Formula & Symmetry & System & experiment & Method & Remark & Result \\
\hline
Sr$_{3}$Ga$_{4}$O$_{9}$ & P$\bar{1}$, #2 & - & - & r²SCAN & - & compression modulus 82 GPa \\
SnNb$_{3}$S$_{6}$ & P6$_{3}$22, #182 & XPS Sn 3d signal, reference: white tin, in space group 141 & - & r²SCAN & - & binding energy relative to the Fermi level 485.76 eV; ΔBE 0.86 eV; initial-state term of the binding energy shift ΔE$_{B}$ 0.26 eV; screening contribution to the core-level shift 0.61 eV \\
Li$_{2}$MnPtO$_{6}$ & C2, #5 & - & - & r²SCAN & - & Fermi-level DOS projected onto Mn 3d orbitals (per eV per Mn atom) 0.15; Fermi-level DOS projected onto Pt 5d orbitals (per eV per Pt atom) 0.58; Fermi-level DOS projected onto O 2p orbitals (per eV per O atom) 0.23 \\
YZr3N4 & P63/mmc & (20-23) surface & - & r²SCAN & - & surface formation energy 2.06 J/m² \\
film of cubic Fe(100) on anti-Ruddlesden–Popper Ca$_{4}$Bi$_{2}$O(001) & - & - & - & r2SCAN+rVV10 & this method failed a lab check: work of separation & work of separation W$_{sep}$ 1.15 J/m² \\
SiO$_{2}$-Al$_{2}$O$_{3}$-GeO$_{2}$ glass (molar ratio 82:9.3:8.7) & - & - & - & r2SCAN+rVV10 & a learned potential made the glass & ρ 2.401 g cm⁻³; Young's modulus E 66.575 GPa; mean coordination of the cations 4.010; average nearest-neighbor bond length 1.651 Å; formation energy relative to the pure elements -2.873 eV per atom \\
SrGd2O4 & Pnma & neutral Sr vacancy, Sr-rich & - & r²SCAN & - & unrelaxed defect formation energy 9.82 eV; total moment difference (final − initial) 2 Bohr magnetons \\
NiMnTe$_{3}$ & R$\bar{3}$, #148 & - & - & r²SCAN & - & Fermi-level DOS projected onto Ni 3d orbitals (per eV per Ni atom) 0.72; Fermi-level DOS projected onto Mn 3d orbitals (per eV per Mn atom) 0.44; Fermi-level DOS projected onto Te 5s orbitals (per eV per Te atom) 0.026; Fermi-level DOS projected onto Te 5p orbitals (per eV per Te atom) 0.56 \\
film of PbFCl-type BaHBr(101) on orthorhombic RuSb$_{2}$(110), coincidence cell 2 & - & - & - & r2SCAN+rVV10 & - & work of separation W$_{sep}$ 0.453 J/m²; smallest cross-interface atomic separation 1.87 Å; interface dipole potential step ΔV -0.284 eV \\
CsCuRhBr$_{6}$ & C2, #5 & - & - & r2SCAN+rVV10 & - & electron effective mass m* 9.40 m_0 \\
K2BaCeSe4 & P2/m & - & - & r2SCAN+rVV10 & - & E$_{f}$ -1.87 eV per atom \\
Cu$_{2}$GaCrO$_{4}$ & P$\bar{3}$m1, #164 & - & - & r2SCAN+U shifted to the HSE06 gap & - & RI (long-wavelength limit) 2.29; electronic contribution to the dielectric constant 5.26; n at 589 nm 2.41; Δn (long-wavelength limit) 0.218; birefringence at 589 nm 0.280; Abbe no. 15 \\
Nd2NiO4 & Cmce & - & Nd2NiO4 (low-temperature tetragonal (LTT) Ruddlesden-Popper, P42/ncm): ordered moment = 1.59 μB (powder, for Ni, 1.5 K, earlier experiment) & HSE06 & 4f moments left out & magnitude of the largest Ni magnetic moment within atomic spheres 1.63 Bohr magnetons \\
C15b YMgNi$_{4}$ & - & - & - & r²SCAN & - & saturation magnetic polarisation J$_{s}$ 0.066 T; degree of spin polarisation at the Fermi energy -27 % \\
Sc$_{2}$WN$_{4}$ & P2$_{1}$/m, #11 & - & - & r²SCAN & - & mass density 5.45 g cm⁻³; E$_{coh}$ per atom 6.38 eV per atom \\
RbScS$_{2}$ & R$\bar{3}$m, #166 & - & - & r²SCAN & - & electronic contribution to the dielectric constant 5.11; ε$_{ionic}$ 8.04; refraction index 2.26; birefringence magnitude 0.311; sub-bandgap reflectance 0.149; electronic polarizability α$_{e}$ 13.4 Å³ per formula unit \\